DFT results

1. BiVO2(SeO3)2 (P2_1/c, no. 14), using the r²SCAN-relaxed structure: GLLB-SC computed smallest direct gap 3.27 eV
2. C16H24Cl4N2Pd (C2, no. 5): hybrid DFT (HSE06) computed smallest direct gap 3.46 eV, computed electronic band gap E_g with SOC included 3.40 eV
3. Al2Se3 (Cc, no. 9): hybrid DFT (HSE06) computed smallest direct gap 2.92 eV [observed: band gap = 3.1 eV]
4. YOs3O9 (P2_1/m, no. 11): hybrid DFT (HSE06) computed smallest direct gap 1.43 eV